At the MACE-MPA-0 (machine-learned potential) level, Sb2Al3P5 [I-4m2] (under an applied pressure of 3 GPa) (remark: without LO-TO splitting) shows a top zone-centre optical mode of 437 1/cm.
According to r2SCAN meta-GGA, Ca2Pt6ZnB [R-3m] has an absolute value of the nuclear quadrupole coupling constant of zinc of 27.3 MHz, a highest NQR transition frequency for Zn of 8.19 MHz, a principal component of the electric field gradient at the boron site of -0.50 ×10²¹ V/m², an asymmetry parameter of the electric field gradient at B of 0.00, an absolute value of the nuclear quadrupole coupling constant of boron of 0.486 MHz and a highest NQR transition frequency for B of 0.243 MHz.
At the r2SCAN meta-GGA level, La3Zr7Ir4 [C2/m] shows an unscreened Drude plasma frequency ħω_p of 2.23 eV, a minimum principal-axis bare plasma energy ħω_p,min of 2.07 eV, a lowest bulk plasmon energy of 13.62 eV, a plasmonic quality factor −ε1/ε2 at 633 nm of 0.14, a solar-weighted absorptance of an optically thick sample of 42 % and a daylight transmission at 10 nm thickness of 26 %.
According to an optimally tuned hybrid (PBE-based), ZnAlAsSe [Pmm2] has a SR exact-exchange weight from optimal tuning of 31.6 % and a second central moment of the Wannier function used in the tuning procedure of 3.37 Å².
According to r2SCAN meta-GGA, Mn4Co3Ru [Pmmm] has a magnetization M of 1.92 Bohr magnetons per atom.
According to r2SCAN+rVV10 with HSE06 band edges, a Si-on-Mg antisite defect in Ag2MgSiTe4 [I-42m] (remark: further charges may be stable) has a 0–0 transition energy for electron capture starting from charge state +1 of 1.01 eV, a Franck–Condon shift for electron capture at charge +1 of 0.38 eV, an average phonon energy for electron capture in charge state +1 of 20 meV, a lower bound to the Huang-Rhys S factor for electron capture at a centre in charge state +1 of 19.3, a classical energy barrier to non-radiative electron capture by the defect in charge state +1 of 0.27 eV and a free-to-bound emission peak (radiative electron capture, initial q = +1) of 0.63 eV.
According to r2SCAN meta-GGA, Mo5Si3 [P6_3/mcm] has a cell volume per atom of 14.4 A^3/atom. Experimentally, Mo5Si3 (I4/mcm) has a volume of 14.17 Å³/atom (diffraction).
According to r2SCAN meta-GGA, the Te 3d core level of Ga2TeS4 [I4/m] (reference: NiTe2, in space group 164) has an EB measured from E_VBM of 573.34 eV, a XPS chemical shift of 0.72 eV, an initial-state CLS of -0.43 eV and a screening contribution to ΔEB of 1.16 eV.
At the r2SCAN+U level, NaFeMo2O8 [C2/c] (at 300 K) shows a frequency ω at which the normalized cumulative κL reaches 50% of 58 1/cm and a frequency ω at which the normalized cumulative κL reaches 90% of 320 1/cm.
At the r2SCAN+rVV10 level, Y8PtS3 [P63mc] shows an atomization energy per atom with SOC of 5.40 eV per atom.
According to r2SCAN meta-GGA, Sn3W2O9 [P-1] has a bulk modulus B of 16 GPa.
At the r2SCAN meta-GGA level, Mg4Zn3Sb2O12 [C2/c] shows an elastic constant C46 of 6.2 GPa.
At the r2SCAN meta-GGA level, LaNi2Ru3 [P6/mmm] shows a cell volume per atom of 16.0 A^3/atom.
At the r2SCAN meta-GGA level, a (0 0 1)-oriented surface of Mg2TiO4 [P4_122] shows a semilocal electron affinity χ = E_vac − EC of 2.43 eV and a surface ionisation potential from a semi-local functional of 6.47 eV.
According to SCAN+rVV10, Cu3Au-type Mn3Ge has a DOS within ~0.2 eV of EF of 0.814 states/eV per atom, a mean Fermi velocity ⟨vF⟩ of 1.874 10⁵ m/s, a spin polarisation of the electronic states near the Fermi level of -17.01 % and a maximum local spin moment of 2.930 μ_B. Experimentally, it has an ordered moment of 0.87 μB (powder, for Mn, saturation magnetisation per Mn).
According to HSE06 hybrid DFT, SrCu2F8 [C2/m] has an ε_inf of 2.44, a refraction index of 1.56, a refractive index anisotropy (Δn) of 0.255, a reflectance in the transparent region below the gap of 0.048 and a clamped-ion polarisability of 11.7 Å³ per formula unit.
At the r2SCAN+rVV10 shifted to the HSE06 gap level, AmBrCl2 [Pm] shows a theoretical absorption onset relative to the band gap of 0.01 eV, a direct-transition absorption onset at α = 10 × 10⁴ cm⁻¹ of 2.51 eV, a direct contribution to the absorption coefficient at 589 nm of 0.00 per μm and an ideal solar conversion efficiency of a 0.5 micron thick PV cell without phonon-assisted absorption of 12.1 %.
At the r2SCAN meta-GGA level, a (1 1 1)-oriented surface of HfSb [P2_13] (outermost layer half a plane of Sb, subsurface Hf and, on the other side, outermost layer half a plane of Sb, subsurface 3 Hf) shows an average surface energy of 1.34 J/m² and a mean tensile surface stress averaged over in-plane directions of 1.0 N/m.
According to r2SCAN meta-GGA, Ba5Ge2Bi [I4/mcm] has an absolute value of the nuclear quadrupole coupling constant of bismuth of 162 MHz and a highest NQR transition frequency for Bi of 27.0 MHz.
At the DFT (PBEsol) level, Na2LiTlI4 [Cmmm] (remark: doubtful: the cell and its end members may not have kept one structure) shows an energy relative to the composition-weighted average of Na3TlI4 and Li3TlI4 in their Cmmm forms of -9.439 meV per atom.
At the r2SCAN meta-GGA level, Hf2V3Ir [R-3m] shows a phonon energy ħω below which 50% of the resistivity ρ(77 K) arises of 17 meV.
According to r2SCAN+U, BaFe2(P2O7)F2 [Pmmn] (at 300 kelvin) has a phonon thermal conductivity along the a axis of 1.8 W m-1 K-1, a κL along b of 2.0 W m-1 K-1 and a lattice part of the thermal conductivity along c of 2.0 W m-1 K-1.
At the r2SCAN meta-GGA level, YCo2SiB [I4mm] shows an interband imaginary permittivity ε″ at 3 eV of 9.2 and an interband imaginary permittivity ε″ at 5 eV of 6.6.
According to r2SCAN+rVV10, In4SnTe3 [I4/mcm] has a cell volume per atom of 29.8 A^3/atom.